First-principles data

1. rhombohedral PtSi (platinum silicide) [R-3m, #166]: r²SCAN volume per atom 16.2 A^3/atom; vs observed: PtSi (Pnma): volume 14.79 Å³/atom (diffraction)
2. orthorhombic LaGe₅ (lanthanum germanide) [Immm, #71], (100) biaxial strain, ε = +1.5%: PET-OMat-S (machine-learned potential) volume per atom 22.0 A^3/atom
3. tetragonal Hf₄RuRh₃ intermetallic [P4/mmm, #123]: r²SCAN volume per atom 17.1 A^3/atom
4. La6SbP2S3 [C2/m]: r2SCAN+rVV10 volume per atom 27.6 A^3/atom
5. MnTi2O6 [P42/mnm]: r2SCAN+U volume per atom 10.1 A^3/atom
6. rhombohedral PbHfS₃ (lead hafnium sulfide) [R3m, #160]: PET-OMat-S (machine-learned potential) volume per atom 25.8 A^3/atom; vs observed: PbHfS3 (Pnma): volume 23.40 Å³/atom (diffraction)
7. tetragonal FeAlN (iron aluminum nitride) [P4/mmm, #123]: r²SCAN volume per atom 9.7 A^3/atom
8. orthorhombic Fe₂Pd₃Ni₃ intermetallic [Pmmm, #47]: MACE-MPA-0 (machine-learned potential) volume per atom 13.1 A^3/atom
9. hexagonal Ra₂Mn₂Sb₂O [P6₃/mmc, #194]: r2SCAN+rVV10 volume per atom 28.7 A^3/atom
10. Rb2CeUTe4 [P2/m]: r2SCAN+rVV10 volume per atom 39.4 A^3/atom
11. alluaudite-type AgMn₃(H₂AsO₄)(AsO₄)₂: r2SCAN+U volume per atom 11.9 A^3/atom; vs observed: volume 11.84 Å³/atom (diffraction)
12. rhombohedral Mo₃Se₄ (molybdenum selenide) [R-3, #148]: r²SCAN volume per atom 22.2 A^3/atom; vs observed: volume 21.06 Å³/atom (diffraction)
13. cubic HfAu₂Zn intermetallic [Fm-3m, #225]: LDA volume per atom 16.5 A^3/atom
14. monoclinic RuO₄ (ruthenium oxide) [C2/c, #15]: r2SCAN+D3(BJ) volume per atom 14.6 A^3/atom
15. cubic Nb₆IrAl intermetallic [Pm-3, #200]: GGA-PBEsol volume per atom 16.8 A^3/atom
16. orthorhombic EuScO₃: r²SCAN volume per atom 12.6 A^3/atom; vs observed: volume 12.59 Å³/atom (diffraction)
17. monoclinic Ta₂O₅ (tantalum oxide) [C2/m, #12], at 3 gigapascals: PET-OMAD-S (machine-learned potential) volume per atom 13.2 A^3/atom; vs observed: Ta2O5 (Pmmm) at ambient pressure: volume 12.73 Å³/atom (diffraction)
18. orthorhombic Ni₄Si₃ (nickel silicide) [Pmc2₁, #26]: r²SCAN volume per atom 11.4 A^3/atom
19. orthorhombic Mn₂SiO₄ [Pnma, #62]: r2SCAN+U volume per atom 11.6 A^3/atom; vs observed: volume 11.61 Å³/atom (diffraction)
20. orthorhombic KNiPO₄ [Pna2₁, #33]: r2SCAN+U volume per atom 14.0 A^3/atom; vs observed: volume 14.12 Å³/atom (diffraction)
21. AuTeO4 [C2/m]: r²SCAN volume per atom 12.9 A^3/atom
22. tetragonal Nb₁₄WFe intermetallic [P4/mmm, #123]: r²SCAN volume per atom 17.4 A^3/atom
23. hexagonal In₃CuAl₃Ge₂ (indium copper aluminum germanide) [P-62m, #189]: PBEsol+D3(BJ) volume per atom 18.3 A^3/atom
24. tetragonal YVO₄ (yttrium vanadium oxide) [I4₁/amd, #141], (001) biaxial strain, ε = -3%: r²SCAN volume per atom 12.8 A^3/atom; vs observed: unstrained YVO4 (I41/amd): volume 13.28 Å³/atom (diffraction)
25. trigonal InAl₂N₂As [P3m1, #156]: GGA-PBEsol volume per atom 14.9 A^3/atom
26. cubic Cu₂MgMn₃O₈ (copper magnesium manganese oxide) [P4₃32, #212]: r2SCAN+U volume per atom 10.2 A^3/atom
27. clinopyroxene CaFeGe₂O₆: r2SCAN+U volume per atom 12.2 A^3/atom
28. Zr3TiCd2Au2 [P21/m]: PET-OMat-S (machine-learned potential) volume per atom 20.5 A^3/atom
29. tetragonal KPtSn₃ intermetallic [I4mm, #107]: r²SCAN volume per atom 26.9 A^3/atom
30. Ba6ZnGa3 [P21/m]: r²SCAN volume per atom 36.8 A^3/atom
31. hexagonal Sc₃RuAl₃Sn₂ intermetallic [P-62m, #189]: r²SCAN volume per atom 19.6 A^3/atom
32. orthorhombic Rb₂ZnBr₄ (rubidium zinc bromide) [Pnma, #62]: r2SCAN+rVV10 volume per atom 34.0 A^3/atom; vs observed: Rb2ZnBr4 (Pna21): volume 35.64 Å³/atom (diffraction)